Computed values

Co3Pt2Cu (space group C2/m), -2.25% biaxial strain in the (001) plane / r2SCAN / V/N: 12.4 Å³ per atom
Lu2NiGeO6 (space group R-3) / r2SCAN+U shifted to the HSE06 gap / refractive index extrapolated to infinite wavelength: 2.00 / high-frequency dielectric constant: 4.01 / n(589 nm): 2.03 / static electronic birefringence: 0.054 / double refraction for 589 nm light: 0.056 / Abbe number (ν_d): 49
Ca4As2N (space group I4/mmm) / r2SCAN (remark: metallic, and in good metals electrons carry most of the heat) / B/G: 1.62 / longitudinal speed of sound: 5.66 km/s / transverse elastic wave velocity v_t: 3.29 km/s / average sound speed v_avg: 3.65 km/s / Debye temperature T_D: 381 K / minimum lattice thermal conductivity κ_min: 0.84 W m⁻¹ K⁻¹
Ba4SnAt4 (space group C2/m) / r2SCAN+rVV10 / V/N: 50.4 Å³ per atom
InTaVO6 (space group C2/c) / r2SCAN+U / mean atoms-in-molecules (AIM) charge on In: 2.07 e / mean atoms-in-molecules (AIM) charge on Ta: 3.01 e / mean atoms-in-molecules (AIM) charge on V: 2.22 e / mean atoms-in-molecules (AIM) charge on O: -1.22 e
Sr2Ag4Sb3As (space group P-4m2) / r2SCAN+rVV10 / mean interband ε″ (800–2500 nm): 16
IrCo4Ni (space group P3m1) / PBEsol / formation energy from the elements: 0.07 eV atom⁻¹
Rb2PbPu3O12 (space group P-1) / r2SCAN+U / total spin magnetic moment with spin-orbit coupling: 1.91 μB per formula unit
TlSmS2 (space group R-3m), at 300 K / r2SCAN+rVV10 / lattice thermal conductivity along the a axis within a single 100 nm grain: 1.9 W m⁻¹ K⁻¹ / intragranular κ_lat along the b axis (grain size 100 nm): 1.9 W m⁻¹ K⁻¹ / κ_L ∥ c (within one 100 nm grain): 0.87 W m⁻¹ K⁻¹
Ni5Te2O12 (space group C2) / r2SCAN+U / maximum spin moment within an atomic sphere: 1.69 Bohr magnetons
C19H17NS (space group P-1) / r2SCAN+rVV10 / calculated direct gap E_g^dir: 3.54 eV
CuFe5O8 (space group F-43m), at 600 K / r2SCAN+U / lattice thermal conductivity: 4.2 W m⁻¹ K⁻¹ / isotope-pure lattice thermal conductivity (LTC): 4.2 W m⁻¹ K⁻¹ / lattice thermal conductivity including grain-boundary scattering (100 nm grains): 2.9 W m⁻¹ K⁻¹ / lattice thermal diffusivity α_L: 1.1 mm²/s / volumetric heat capacity at constant volume: 3.62 MJ/(m³ K) / anharmonic phonon line width in % of frequency (heat-capacity-weighted average): 5.1
SrPt2Al2 (space group P4/nmm) / r2SCAN / reflectivity (450 nm): 59 % / reflectivity (550 nm): 66 % / reflectivity (633 nm): 69 % / reflectivity (650 nm): 69 %
TiV2B2 (space group P4/mbm) / r2SCAN / unscreened intraband plasma energy: 4.59 eV / smallest principal value of unscreened ħω_p: 4.13 eV / lowest plasmon frequency: 12.35 eV / solar absorptance at zero transmittance: 44 % / luminous transmittance T_lum for a 10 nm thin film: 20 % / spectral extent of optical hyperbolicity: 0.00 eV
Zn3Al (space group Cmmm) / HSE06 (remark: doubtful: it relaxed to a cell whose proportions differ from the given one's by over 8%) / lowest zone-center optical phonon frequency (negative if imaginary): 76.28 1/cm
Rb3KRu2O8 (space group P-3m1) / r2SCAN / Weiss temperature: -20 K
BaAcTcN4 (space group P21/m) / r2SCAN / electron band mass: 1.10 m₀
(110) NaSrAs surface (space group F-43m), 7.6 Å film / HSE06 / calculated direct band gap: 1.297 eV
C17H16N2O4 (space group P-1) / r2SCAN+rVV10 / electron effective mass in a direction tilted 4 degrees from the a axis: 2.4 m₀ / electron effective mass at 6° from the normal to the ac plane: 20 m₀
cubic perovskite AgNiF3 / r2SCAN+U / electron effective mass for density of states calculations: 0.47 m₀ / N_c at 300 K: 8e+18 cm^-3 / energy distance to the next-lowest conduction band with the same spin orientation: 2.96 eV / hole effective mass m_p*: 5.1 m₀ / density-of-states mass m_d* for holes: 14 m₀ / N_v at 300 K: 1.3e+21 cm^-3
Cd6Zn4Se2TeS7 (space group Pm) / B3LYP / calculated direct band gap: 1.403 eV
TaNiAl (space group Imma) / r2SCAN / Re ε_r at 633 nm wavelength: -2.1 / imaginary relative permittivity (2nk) at 633 nm: 22
(211) Si-I surface / r2SCAN / γ_surf: 1.66 J m⁻² [expt.: Si (Fd-3m): surface energy = 1.24 J/m² (single crystal, solid-vapour)]
Y4CoNi3 (space group Pmm2) / r2SCAN / V/N: 20.4 Å³ per atom
ordered AlSb0.125As0.875 (space group F-43m), temperature: 300, grain: 2 / Boltzmann equation in r2SCAN / BTE-calculated mean phonon thermal conductivity κ_ph at 300 K using the r²SCAN functional: 57.08 W m⁻¹ K⁻¹ / smallest eigenvalue of the κ_L tensor at 300 K (r2SCAN-BTE): 57.08 W m⁻¹ K⁻¹ / lattice thermal conductivity anisotropy ratio κ_max/κ_min at 300 K (BTE, r2SCAN): 1.00 / r2SCAN Boltzmann-equation mean phonon linewidth relative to frequency at 300 K: 0.30 %
Y2(CN2)3 (space group C2/m) / r2SCAN / hole Fröhlich mass: 2.5 m₀ / electron Fröhlich mass: 1.3 m₀
cubic perovskite BaNbO3 (space group Pm-3m) / AM05 / V/N: 13.7 Å³ per atom [expt.: volume = 13.18 Å³/atom (diffraction)]
AuAsAt (space group P-1) / r2SCAN shifted to the HSE06 gap with spin–orbit coupling / refractive index extrapolated to infinite wavelength: 3.73 / high-frequency dielectric constant: 13.9 / n(589 nm): 3.40 / static electronic birefringence: 0.935 / double refraction for 589 nm light: 1.036 / optical absorption edge at 1 μm⁻¹ (direct transitions only): 1.06 eV
Ga2Se3(010) with a Be(0001) overlayer / r2SCAN+rVV10 / minimum distance across the interface d_min: 2.30 Å / dipole potential step across the interface: 1.00 eV
film of AlSb(100) on hexagonal CdS(10-10) / r2SCAN+rVV10 with HSE06 band edges / ΔE_v (AlSb relative to CdS): 1.87 eV / ΔE_c (AlSb relative to CdS): 1.23 eV
AlTaO4 (space group C2/m) / Boltzmann equation in r2SCAN / relative coherence contribution to the lattice thermal conductivity at 300 K (BTE, r2SCAN): 1.72 % / lattice thermal conductivity anisotropy ratio κ_max/κ_min at 300 K (BTE, r2SCAN): 1.53 / smallest eigenvalue of the κ_L tensor at 300 K (r2SCAN-BTE): 15.01 W m⁻¹ K⁻¹ / r2SCAN Boltzmann-equation mean phonon linewidth relative to frequency at 300 K: 1.34 % / BTE-calculated mean phonon thermal conductivity κ_ph at 300 K using the r²SCAN functional: 17.85 W m⁻¹ K⁻¹ [expt.: thermal conductivity = 3.9 W/(m K) (polycrystal, 94.5% dense, 298 K, laser flash with DSC heat capacity)]
SrCrN2 (space group P21/c) / r2SCAN / C44: 20.3 GPa / C55: 47.6 GPa / C66: 24.7 GPa / C15: 5.6 GPa / C25: 8.0 GPa / C35: -14.1 GPa